{"formula": "tetragonal NbTaLaGe2", "sg": "I-4m2", "xc": "r²SCAN", "volume [Å³/atom]": 21}
{"formula": "monoclinic Bi2NiSr", "sg": "C2/m", "xc": "r²SCAN+rVV10", "volume [Å³/atom]": 27}
{"formula": "monoclinic Cu2KRb3Sb2", "sg": "Pm", "xc": "r²SCAN+rVV10", "volume [Å³/atom]": 34}
{"formula": "monoclinic Cs4KSiBiAs2", "sg": "P2_1/m", "xc": "r²SCAN", "volume [Å³/atom]": 42}
{"formula": "hexagonal dibarium silicide (Ba2Si)", "sg": "P-62m", "xc": "r²SCAN", "volume [Å³/atom]": 38}
{"formula": "orthorhombic InTe2", "sg": "Pmma", "xc": "r²SCAN+rVV10", "volume [Å³/atom]": 36}
{"formula": "cubic perovskite cesium magnesium chloride", "case": "under 4 GPa", "xc": "BLYP", "volume [Å³/atom]": 25}
{"formula": "orthorhombic ErSeF", "sg": "Pnma", "xc": "r²SCAN", "volume [Å³/atom]": 21, "observed": "volume = 21.06 Å³/atom (diffraction)"}
{"formula": "rhombohedral calcium iodide (CaI2)", "sg": "R-3m", "xc": "HSE06+D3(BJ)", "volume [Å³/atom]": 38}
{"formula": "tetragonal AuAgTi4", "sg": "P4/mmm", "xc": "r²SCAN", "volume [Å³/atom]": 17}
{"formula": "Ti2TaMoNb2C6", "sg": "C2", "xc": "r²SCAN+SOC", "volume [Å³/atom]": 11}
{"formula": "Y2HfN3", "sg": "I4/mmm", "xc": "r²SCAN", "volume [Å³/atom]": 13}
{"formula": "Cs2K3AuP2", "sg": "P63/mmc", "xc": "r²SCAN+rVV10", "volume [Å³/atom]": 35}
{"formula": "orthorhombic Ge4SeTe3", "sg": "Pmc2_1", "xc": "rev-vdW-DF2", "volume [Å³/atom]": 26}
{"formula": "tetragonal Ti3BC3", "sg": "P4/mmm", "xc": "MS-B86bl", "volume [Å³/atom]": 10}
{"formula": "ScMgRh5P2", "sg": "P4/mmm", "xc": "r²SCAN", "volume [Å³/atom]": 15}